Compound; Symmetry; System; expt.; Functional; Remark; Result
Sr5N2Se2; C2/m; -; -; r2SCAN+rVV10; -; "elastic constant C11 80.4 GPa; elastic constant C12 40.4 GPa; elastic constant C13 29.5 GPa; elastic constant C22 87.6 GPa; elastic constant C23 48.4 GPa; elastic constant C33 61.2 GPa"
YbCuW₂O₈; P2/c, #13; -; -; r2SCAN; -; total DOS at the Fermi energy calculated with SOC 0.55 per eV per atom
ZrS₃; P2₁/m, #11; shear strain of +4.5% between the [001] and [010] directions; unstrained ZrS3 (P21/m): hole mass = 0.87 m_e (along b, nano-ARPES); r2SCAN; doubtful; directionally averaged hole effective mass (harmonic mean) 0.758 mₑ
skippenite (Bi₂TeSe₂); R3̄m, #166; Pm-on-Bi substitution, in the growth environment that most promotes this defect; -; r2SCAN+rVV10 with HSE06 band edges; -; formation energy for EF in the middle of the band gap 0.59 eV
InGa3N4; P-43m; Ce on In's site; -; r2SCAN with HSE06 band edges; further charges may be stable; free-to-bound emission linewidth at 300 K (hole capture in charge state 0) 0.39 eV
orthorhombic perovskite YGaO₃; -; -; -; r2SCAN+rVV10; -; magnetization M 0.00 μB/atom
InSiTe3; P-31m; -; -; HSE06+SOC; -; "intrinsic Seebeck coefficient along the a axis at 600 K 77 μV/K; intrinsic Seebeck coefficient along the a axis at 900 K -64 μV/K; undoped c-axis Seebeck coefficient at 600 K -506 μV/K; undoped c-axis Seebeck coefficient at 900 K -318 μV/K"
Ni4Pt4Cu; I4/mmm; +3% biaxial strain in the (110) plane; -; PBEsol; -; "a 7.876 Å; c-axis length 3.779 Å; ρ 15.32 g/cc; average nearest-neighbor distance ⟨dNN⟩ 2.561 Å; shortest bond length from Cu to its first coordination sphere 2.597 Å; d_max from Cu to its first coordination shell 2.721 Å"